Q: What does PBEsol give for Zr2TiAg3 (P4/mmm)?
A: The density of states within about 0.2 eV of the Fermi level is 0.958 states/eV per atom, the spin polarisation near the Fermi level is -0.40 %, the shear modulus (Hill average) is 39.61 GPa, the Young's modulus (Hill average) is 106.7 GPa, the elastic constant C11 is 147.7 GPa and the elastic constant C12 is 87.36 GPa.

Q: What does r2SCAN+SOC give for the (110) facet of tetragonal PdAuIn2 (P4/mmm, No. 123) (7.0 Å thick film) (remark: doubtful: the k-mesh, or the interpolation on it, may be too coarse)?
A: The density of states within about 0.2 eV of the Fermi level is 0.362 states/eV per atom.

Task: estimate the PBEsol result for MnFe2Sn (Fm-3m) (remark: not the ground state).
Answer: density of states within about 0.2 eV of the Fermi level 1.155 states/eV per atom, mean Fermi velocity 1.348 10⁵ m/s, spin polarisation near the Fermi level 88.75 %, shear modulus (Hill average) 61.07 GPa, Young's modulus (Hill average) 166.5 GPa and elastic constant C11 226.1 GPa

Q: What does LDA (VWN) give for cubic Ni2AuGa (Fm-3m, No. 225)?
A: The density of states within about 0.2 eV of the Fermi level is 0.576 states/eV per atom and the mean Fermi velocity is 5.487 10⁵ m/s.

Task: estimate the PBEsol result for V4AlGa (Cmmm).
Answer: density of states within about 0.2 eV of the Fermi level 0.893 states/eV per atom

Q: What does MS-B86bl give for tetragonal WRuNi2 (I-4m2, No. 119)?
A: The density of states within about 0.2 eV of the Fermi level is 0.808 states/eV per atom and the mean Fermi velocity is 2.965 10⁵ m/s.

Q: What does PBEsol give for monoclinic Hf2V2C3 (C2/m, No. 12)?
A: The density of states within about 0.2 eV of the Fermi level is 0.409 states/eV per atom.

Q: What does HSE06 give for rhombohedral Ta3Ti3Ir2 (R32, No. 155) (in the Zr3Ti3Ir2 lattice)?
A: The density of states within about 0.2 eV of the Fermi level is 0.635 states/eV per atom.

Q: What does PBEsol give for TiAu6In (C2/m)?
A: The density of states within about 0.2 eV of the Fermi level is 0.338 states/eV per atom.

Q: What does r2SCAN+D3(BJ) give for 1T-vanadium diselenide (-0.8% equibiaxial strain in (0001))?
A: The density of states within about 0.2 eV of the Fermi level is 0.515 states/eV per atom, the mean Fermi velocity is 1.827 10⁵ m/s, the spin polarisation near the Fermi level is 81.34 %, the largest spin moment on one atom is 1.287 μB, the energy relative to the unstrained cell is 1.156 meV/atom and the mean in-plane stress, positive in tension is -1.155 GPa.

Q: What does vdW-DF3-opt1 give for MgAu2ZnAl (P3m1)?
A: The density of states within about 0.2 eV of the Fermi level is 0.260 states/eV per atom.

Task: estimate the LDA result for the (100) facet of monoclinic Y2RhSn (P21/m, No. 11) (17.4 Å thick film).
Answer: density of states within about 0.2 eV of the Fermi level 0.717 states/eV per atom

Task: estimate the PBEsol result for the (11-20) facet of hexagonal Mn4AlC2As (P-6m2, No. 187) (4.4 Å thick film).
Answer: density of states within about 0.2 eV of the Fermi level 0.672 states/eV per atom, spin polarisation near the Fermi level -26.27 % and largest spin moment on one atom 2.335 μB

Q: What does WC give for hexagonal Ta3Ir3Ge2Si (P-62m, No. 189) (remark: doubtful: the average over energy may be far from the value at the Fermi level itself, and can even change the other way)?
A: The density of states within about 0.2 eV of the Fermi level is 0.856 states/eV per atom.

Q: What does MS-B86bl give for trigonal CdPbTeO6 (P312, No. 149)?
A: The density of states within about 0.2 eV of the Fermi level is 0.294 states/eV per atom.

Q: What does OFR2 give for tetragonal CaY3 (P4/mmm, No. 123)?
A: The density of states within about 0.2 eV of the Fermi level is 1.671 states/eV per atom, the mean Fermi velocity is 1.941 10⁵ m/s and the energy relative to the P-6m2 structure is 28.30 meV/atom.

Task: estimate the WC result for Ta2GaC MAX phase (-2.4% equibiaxial strain in (0001)).
Answer: density of states within about 0.2 eV of the Fermi level 0.359 states/eV per atom

Task: estimate the HSE06 result for monoclinic NbPt2Se4Te2 (C2/m, No. 12).
Answer: density of states within about 0.2 eV of the Fermi level 0.697 states/eV per atom

Q: What does HSE06 give for tetragonal CaAgMgSi2 (I-4m2, No. 119) (in the CaAgZnSi2 lattice)?
A: The density of states within about 0.2 eV of the Fermi level is 0.155 states/eV per atom.

Q: What does rev-vdW-DF2 give for tetragonal TaRu2Al5 (I4/mmm, No. 139) (under 6 GPa pressure)?
A: The density of states within about 0.2 eV of the Fermi level is 0.626 states/eV per atom.

Task: estimate the PBEsol+SOC result for Heusler MnPd2In.
Answer: density of states within about 0.2 eV of the Fermi level 0.472 states/eV per atom, largest spin moment on one atom 3.863 μB and largest orbital moment on one atom, in size 0.012 μB
Experimentally, MnPd2In (Fm-3m) has an ordered moment of 4.3 μB (powder, for Mn, neutron diffraction).

Task: estimate the PBEsol result for the (110) facet of tetragonal CoPt5Ni4 (P4/mmm, No. 123) (5.7 Å thick film).
Answer: density of states within about 0.2 eV of the Fermi level 1.584 states/eV per atom, spin polarisation near the Fermi level -43.19 % and largest spin moment on one atom 2.089 μB

Q: What does HSE03 give for orthorhombic Ta3Al5 (Pmmm, No. 47)?
A: The density of states within about 0.2 eV of the Fermi level is 0.422 states/eV per atom.

Task: estimate the rev-vdW-DF2 result for trigonal Sn3S4Te2 (P3m1, No. 156).
Answer: density of states within about 0.2 eV of the Fermi level 0.357 states/eV per atom

Q: What does BLYP give for orthorhombic Ti3Rh2NiGaAl2 (Amm2, No. 38)?
A: The density of states within about 0.2 eV of the Fermi level is 0.461 states/eV per atom.

Task: estimate the r2SCAN+SOC result for hexagonal HfPo (P63/mmc, No. 194) (remark: doubtful: the average over energy may be far from the value at the Fermi level itself, and can even change the other way).
Answer: density of states within about 0.2 eV of the Fermi level 0.306 states/eV per atom

Q: What does N12 give for La3FeGe (P4mm) (on the lattice of La3FeSn)?
A: The density of states within about 0.2 eV of the Fermi level is 0.558 states/eV per atom.

Task: estimate the r2SCAN+SOC result for rhombohedral YCuAl4Ge2 (R-3m, No. 166).
Answer: density of states within about 0.2 eV of the Fermi level 0.156 states/eV per atom

Q: What does PBEsol+D3(BJ) give for epsilon1-copper germanide (Pmmn, No. 59) ((010) in-plane biaxial strain of +3%, no out-of-plane cell relaxation)?
A: The density of states within about 0.2 eV of the Fermi level is 0.293 states/eV per atom.

Task: estimate the MS0 result for tetragonal Sc4Pd5Ag (P4/mmm, No. 123).
Answer: density of states within about 0.2 eV of the Fermi level 0.523 states/eV per atom

Q: What does rVV10 give for trigonal TiPtS2Se2 (P-3m1, No. 164)?
A: The density of states within about 0.2 eV of the Fermi level is 0.403 states/eV per atom.

Q: What does HSE06 give for tetragonal Zr3Mn2Pd (P4/mmm, No. 123)?
A: The density of states within about 0.2 eV of the Fermi level is 0.229 states/eV per atom.